Simulation summary

## VMoO5 (P1)
r²SCAN+U+rVV10 results
computed direct band gap: 1.15 eV
measured: VMoO5 (P4/n): optical gap = 0.9 eV (direct allowed extrapolation, lower of two edges, photoacoustic spectroscopy)

## Rb2KZrOF5 (I4mm)
HSE06 hybrid DFT results
computed direct band gap: 6.32 eV
computed E_gap with SO coupling: 6.32 eV

## Cs2TiSe3 (Cmcm)
HSE06 hybrid DFT results
computed direct band gap: 1.75 eV
computed E_gap with SO coupling: 1.74 eV

## Cs4CuGaTe4 (I222)
HSE06 hybrid DFT results
computed direct band gap: 2.49 eV

## Cu2FeSnS4 (P-42m)
HSE06 hybrid DFT results
computed direct band gap: 1.42 eV
measured: Cu2FeSnS4 (I-42m): optical gap = 1.33 eV (powder, solvothermal spheres 0.4-0.6 um, approximate value)

## K2CrSe3 (C2/c)
HSE06 hybrid DFT results
computed direct band gap: 0.46 eV

## LiRaH3 (Pm-3m)
HSE06 hybrid DFT results
computed direct band gap: 4.18 eV
computed E_gap with SO coupling: 3.39 eV
computed spin-orbit-corrected direct band-gap energy: 4.20 eV

## LiB2AsO6 (R-3)
HSE06 hybrid DFT results
computed direct band gap: 5.94 eV
computed E_gap with SO coupling: 5.71 eV

## rhombohedral Bi2Te3, using the r2SCAN-rVV10 relaxed structure
QSGW with the vertex results
computed direct band gap: 0.90 eV
measured: smallest direct gap = 0.18 eV

## RbBaUS4 (I4mm)
r²SCAN+rVV10 results
computed direct band gap: 1.15 eV
computed E_gap with SO coupling: 0.77 eV

## α-Ti(HAsO4)2·H2O
HSE06 hybrid DFT results
computed direct band gap: 5.02 eV
computed E_gap with SO coupling: 4.98 eV

## Ca2CeZrAs4 (P2/m)
HSE06 hybrid DFT results
computed direct band gap: 0.30 eV
computed E_gap with SO coupling: 0.25 eV
computed spin-orbit-corrected direct band-gap energy: 0.25 eV

## CsIO3 (R3m)
DFT (PBEsol) results
computed direct band gap: 2.79 eV
measured: band gap = 4.2 eV (powder)

## NpHAt2 (R3m)
r²SCAN+rVV10 results
computed direct band gap: 1.59 eV
computed E_gap with SO coupling: 1.36 eV

## Ba(AsF6)2 (Pm-3m)
r2SCAN meta-GGA results
computed direct band gap: 6.14 eV

## BiSbTe3 (P21/m)
HSE06 hybrid DFT results
computed direct band gap: 0.92 eV
computed E_gap with SO coupling: 0.31 eV
computed spin-orbit-corrected direct band-gap energy: 0.49 eV

## zinc-blende GaP (F-43m), on the r2SCAN structure
QSGW results
computed direct band gap: 3.10 eV
measured: smallest direct gap = 2.78 eV (E0 end point of the alloy series)

## Zn4O2NF (I-4)
HSE06 hybrid DFT results
computed direct band gap: 2.16 eV

## TlMgScCl6 (P-31c)
HSE06 hybrid DFT results
computed direct band gap: 4.63 eV
computed E_gap with SO coupling: 4.47 eV
computed spin-orbit-corrected direct band-gap energy: 4.58 eV

## InSe3 (P1)
HSE06 hybrid DFT results
computed direct band gap: 1.54 eV

## C12H8Ca2O6 (P21/c)
HSE06 hybrid DFT results
computed direct band gap: 3.48 eV
computed E_gap with SO coupling: 3.46 eV

## PdSe2S4Cl2 (P-1)
HSE06 hybrid DFT results
computed direct band gap: 2.30 eV
computed E_gap with SO coupling: 2.30 eV

## Cu2FeGeS4 (I-42m)
HSE06 hybrid DFT results
computed direct band gap: 2.23 eV
computed E_gap with SO coupling: 1.92 eV

## RbK3PbGe3 (P-43n)
HSE06 hybrid DFT results
computed direct band gap: 1.46 eV